Computed values

PBEsol predicts that ZnNb2B6 (P6/mmm, hexagonal) has a V/N of 9 A^3/atom.
PBEsol gives YPt2Pd (Cmmm, orthorhombic) a V/N of 17 A^3/atom.
r2SCAN predicts that NdCoGa (Pnma, orthorhombic) has a V/N of 19 A^3/atom.
r2SCAN gives AuTl3Bi (C2/m, monoclinic) a V/N of 29 A^3/atom.
r2SCAN predicts that AgRuTaO5 (Pc, monoclinic) has a V/N of 12 A^3/atom.
r2SCAN predicts that MgTiZn (P4/nmm) has a V/N of 18 A^3/atom.
r2SCAN+U predicts that Cu3TiO4 (P2/m, monoclinic) has a V/N of 11 A^3/atom.
r2SCAN predicts that FrNa4Br5 (Immm) has a V/N of 32 A^3/atom.
SCAN+rVV10 gives Ge3S5Se (Cm, monoclinic) (+2% (001) biaxial strain) a V/N of 21 A^3/atom.
r2SCAN gives YZnGa2 (Cmcm, orthorhombic) a V/N of 19 A^3/atom.
HSE06 predicts that V5Co (Cmmm, orthorhombic) has a V/N of 12 A^3/atom.
r2SCAN gives SmZn12 (I4/mmm) a V/N of 15 A^3/atom. Measurements on it find a volume of 15.98 Å³/atom (diffraction).
r2SCAN gives Zr5Pb3As (P6_3/mcm, hexagonal) a V/N of 22 A^3/atom.
rev-vdW-DF2 predicts that DyBiBr6 (C2, monoclinic) has a V/N of 35 A^3/atom.
PBEsol gives CsKCeI5Br (Cm) (2 + 2 superlattice) a V/N of 43 A^3/atom.
HSE06 predicts that K2AgVS4 (Fddd, orthorhombic) has a V/N of 27 A^3/atom. In experiments on K2AgVS4 (Fddd), the volume is 26.18 Å³/atom (diffraction).
r2SCAN+U+rVV10 predicts that Na2VCl5 (C2/m, monoclinic) has a V/N of 25 A^3/atom.
PBEsol gives RbCdIrBr4Cl2 (C2) a V/N of 32 A^3/atom.
r2SCAN+rVV10 predicts that Zn2GaO3(NO3) (Cm) has a V/N of 12 A^3/atom.
r2SCAN+rVV10 gives cubic potassium hexachlororhenate a V/N of 26 A^3/atom. Experimentally, K2ReCl6 (Fm-3m) has a volume of 26.64 Å³/atom (diffraction).
vdW-DF-cx predicts that cubic BaNbO3 (P = 3 GPa) has a V/N of 14 A^3/atom. As measured, BaNbO3 (Pm-3m) at ambient pressure has a volume of 13.18 Å³/atom (diffraction).
LDA predicts that orthorhombic TiNiSi has a V/N of 12 A^3/atom. Experimentally, it has a volume of 13.19 Å³/atom (diffraction).
r2SCAN predicts that tetragonal dimolybdenum nitride has a V/N of 12 A^3/atom. Measurements on it find a volume of 11.76 Å³/atom (diffraction).
r2SCAN gives chalcopyrite silver gallium telluride a V/N of 31 A^3/atom. Experiment gives it a volume of 29.51 Å³/atom (diffraction).